Calculated properties

* LuVGe [No. 139], double counting: fixed, bands: r2scan, kelvin: 600: r²SCAN+DMFT at 600 K with a fixed double counting, paramagnetic energy gap from paramagnetic DMFT 0.0 eV, largest PM-state long-lived site magnetic moment along one axis calculated with DMFT 0.90 μ_B, maximum DMFT instantaneous local moment √⟨m_z²⟩ 2.05 μ_B
* YSb$_{4}$Te$_{7}$ [No. 164], niobium substitutional on antimony (6-fold site), 1 in 12: GGA-PBEsol (remark: doubtful: it includes the strain energy of another functional's geometry) substitution energy E$_{sub}$ 0.7 eV
* KRh(SeO4)2 [R-3]: r²SCAN shifted to the HSE06 gap zero-frequency electronic refractive index 1.87, ion-clamped dielectric constant 3.51, refractive index at a wavelength of 589 nm 1.92, zero-frequency electronic birefringence Δn(0) 0.027, birefringence at 589 nm 0.035, Abbe's number 27
* C$_{3}$H$_{12}$Li$_{2}$N$_{6}$O$_{7}$S [No. 15]: r²SCAN+rVV10 shear modulus G 10.2 GPa, Young's modulus 27.4 GPa, negative ratio of transverse to axial strain 0.34, ρ 1.74 g/cm³, B 25.1 GPa, Ranganathan–Ostoja-Starzewski anisotropy index 2.7
* Sr$_{2}$AlNbO$_{6}$ [No. 123], -1% uniaxial strain along [001]: r²SCAN volume 12 Å³/atom
* In$_{8}$Ge$_{6}$O$_{21}$(BO$_{3}$)(PO$_{4}$) [No. 1], (10$\bar{2}$) slab: r²SCAN E$_{surf}$ 1.1 J m-2
* CaCu5-type YCu$_{5}$ [No. 191]: r²SCAN frequency of the strongest Raman-active phonon 149 cm^-1
* WRu$_{3}$Al$_{2}$ [No. 65]: PET-MAD-S 1.6 (machine-learned potential) K$_{0}$ 218 GPa
* Ni$_{5}$O$_{6}$ [No. 12]: r²SCAN+U shear modulus G 89.6 GPa, Young's modulus 228 GPa, negative ratio of transverse to axial strain 0.27, ρ 6.12 g/cm³, B 164 GPa, Ranganathan–Ostoja-Starzewski anisotropy index 0.13
* CuSn$_{2}$ [No. 140]: r²SCAN ε$_{2}$^inter(0.5 eV) 167, ε$_{2}$^inter(0.75 eV) 106, ε$_{2}$^inter(1 eV) 62, ε$_{2}$^inter(1.25 eV) 56, ε$_{2}$^inter(1.5 eV) 49, ε$_{2}$^inter(2 eV) 30
* TiRhAs [No. 62], hafnium substitutional on titanium, 1 in 8: HSE (remark: doubtful: it includes the strain energy of another functional's geometry) substitution energy E$_{sub}$ -0.3 eV
* a-Hf$_{2}$La$_{2}$O$_{7}$/Ge(100) interface: r²SCAN with hybrid band edges (remark: a learned potential made the glass; this method failed its lab check) valence band discontinuity (hole barrier) 2.43 eV, internal photoemission threshold 3.30 eV
* TaO(AsO$_{4}$) [No. 85], at 600 K: r²SCAN upper cut-off frequency enclosing 50% of the integrated spectral thermal conductivity κ(ω) 70 cm^-1, upper cut-off frequency enclosing 90% of the integrated spectral thermal conductivity κ(ω) 323 cm^-1
* a-Te$_{66}$As$_{22}$Se$_{12}$: r²SCAN with HSE06's shift (remark: a learned potential made the glass) refractive index (1550 nm) 4.481
* SrZrCu$_{4}$Al$_{2}$ [No. 187]: r²SCAN C$_{11}$ 176 GPa, C$_{12}$ 55.6 GPa, C$_{13}$ 41.9 GPa, C$_{33}$ 94.1 GPa, C$_{44}$ 31.8 GPa
* Zn2VO(PO4)2 [I4cm]: r²SCAN+U max. atomic-sphere spin moment m$_{s}$ 0.72 μ_B, mean spin-splitting energy over the uppermost 1 eV of the occupied bands 0.001 eV, mean spin-splitting energy over the first 1 eV of the unoccupied bands 0.00 eV, energy by which the best altermagnetic configuration is favored over the best non-altermagnetic one 0.0 meV per magnetic atom [observed: ordered moment 0.66 μB (for V, 1.5 K, neutron powder diffraction)]
* gurimite (Ba$_{3}$V$_{2}$O$_{8}$), tungsten substitutional on vanadium: r²SCAN with HSE06 band edges (remark: further charges may be stable) no. of unpaired e⁻ (charge +1) 0.00, no. of unpaired e⁻ (charge 0) 1
* Mn$_{3}$Fe$_{4}$V$_{6}$O$_{24}$ [No. 2]: r²SCAN+U and HSE06 strongest IR peak position 680 cm^-1, absolute infrared intensity of the most intense band 6889 km/mol, ΣI_IR 43766 km/mol, highest polar longitudinal optical phonon frequency 1011 cm^-1
* Ba4HfTi3O12 [I4mm], Ti 2p3/2 core level: HSE BE relative to the VBM 455.55 eV
* Y$_{2}$RhAgC [No. 123]: r²SCAN reflectance trough wavelength 600 nm, reflectance at the dip minimum 43 %
* AcNiRhO6 [P312]: r²SCAN+U Ni–O nearest-neighbor distance 1.86 Å, Rh–O nearest-neighbor distance 1.94 Å, Ac–O nearest-neighbor distance 2.51 Å
* PdSeS [No. 19]: r²SCAN+rVV10 ρ 5.85 g/cm³, energy relative to competing phases 14 meV per atom, E$_{coh}$ 3.71 eV per atom
* amorphous Zr58Si42 oxide: r²SCAN+rVV10 (remark: a learned potential made the glass) mass density 4.140 g/cm³, Young's modulus 104.613 GPa, mean cation coordination number 5.355, mean bond length ⟨d⟩ 1.975 Å, ΔE$_{f}$ -3.334 eV per atom
* Ni$_{10}$HgAu [No. 12]: optB88-vdW DOS within ~0.4 eV of E$_{F}$ 1.505 states/eV per atom, spin polarization near the Fermi level -53.99 %, maximum site-projected spin moment 0.522 μ_B